AlZn2AgSe4 (space group I-42m, tetragonal) / HSE06 / calculated E_g^dir 2.26 eV
RbHBrF (space group Cm, monoclinic) / r2SCAN+rVV10 / calculated E_g^dir 5.20 eV
MoNa3Br7 (space group Cm, monoclinic) / r2SCAN+U+rVV10 / calculated E_g^dir 0.97 eV
PbMgSn2Br8 (space group P2/m) / HSE06 / calculated E_g^dir 3.20 eV / bandgap calculated with spin–orbit coupling (SOC) 2.70 eV / calculated smallest direct gap including spin–orbit coupling (SOC) 2.72 eV
BaSrCeZrO6 (space group P-1) / HSE06 / calculated E_g^dir 4.29 eV
PuMn3Na2S6 (space group C2/m, monoclinic) / r2SCAN / calculated E_g^dir 0.31 eV / bandgap calculated with spin–orbit coupling (SOC) 0.34 eV
SnKCs3O4 (space group P2_1/c, monoclinic) / HSE06 / calculated E_g^dir 4.06 eV
TiCrRb2S4 (space group Fddd, orthorhombic) / HSE06 / calculated E_g^dir 1.65 eV
KMnScS3 (space group Cmcm) / HSE06 / calculated E_g^dir 2.81 eV
Sn2P2Se6 (space group R-3, rhombohedral) / HSE06 / calculated E_g^dir 1.96 eV / crystal density 4.14 g cm⁻³ / decomposition energy ΔE_d (compound minus competing phases) 26 meV per atom; vs expt.: Sn2P2Se6 (P21/c): density = 5.056 g/cm³ (single crystal, calculated from X-ray cell); Sn2P2Se6 (Pc): band gap = 2.0 eV (77 K)
Cs2ThO3 (space group C2/m) / HSE06 / calculated E_g^dir 4.41 eV / bandgap calculated with spin–orbit coupling (SOC) 4.24 eV / calculated smallest direct gap including spin–orbit coupling (SOC) 4.30 eV
ZnV2O4 (space group I41/a) / HSE06 / calculated E_g^dir 2.94 eV
Cu3(CO3)2(OH)2 (space group P2_1/c, monoclinic) / HSE06 / calculated E_g^dir 3.98 eV
PtIn6Si2O9 (space group Fm-3m) / HSE06 / calculated E_g^dir 2.75 eV / bandgap calculated with spin–orbit coupling (SOC) 2.65 eV / calculated smallest direct gap including spin–orbit coupling (SOC) 2.67 eV
BaTiPoO6 (space group P-31c) / HSE06 / calculated E_g^dir 2.86 eV / bandgap calculated with spin–orbit coupling (SOC) 2.85 eV / calculated smallest direct gap including spin–orbit coupling (SOC) 2.89 eV
C12H16N6O10 (space group P-1, triclinic) / HSE06 / calculated E_g^dir 4.14 eV / bandgap calculated with spin–orbit coupling (SOC) 4.05 eV
Mg4SnAs4 (space group Pnma) / HSE06 / calculated E_g^dir 1.34 eV
Pd4Ti3As4 (space group I-42m, tetragonal) / r2SCAN / calculated E_g^dir 0.93 eV
SnCaBa (space group P4/nmm, tetragonal) / HSE06 / calculated E_g^dir 0.65 eV / bandgap calculated with spin–orbit coupling (SOC) 0.50 eV / calculated smallest direct gap including spin–orbit coupling (SOC) 0.52 eV
C13H17NO3SSe2 (space group P-1, triclinic) / HSE06 / calculated E_g^dir 2.67 eV / bandgap calculated with spin–orbit coupling (SOC) 2.66 eV
C10H15CaNO9P2 (space group P-1, triclinic) / HSE06 / calculated E_g^dir 4.63 eV / bandgap calculated with spin–orbit coupling (SOC) 4.61 eV
MnRaS2 (space group Cmcm, orthorhombic) / r2SCAN+rVV10 / calculated E_g^dir 2.11 eV / bandgap calculated with spin–orbit coupling (SOC) 2.12 eV
AgLiS4O14 (space group P-1, triclinic) / HSE06 / calculated E_g^dir 2.34 eV / bandgap calculated with spin–orbit coupling (SOC) 2.33 eV
CaGaO2Br (space group C2/m) / HSE06 / calculated E_g^dir 5.03 eV / bandgap calculated with spin–orbit coupling (SOC) 4.78 eV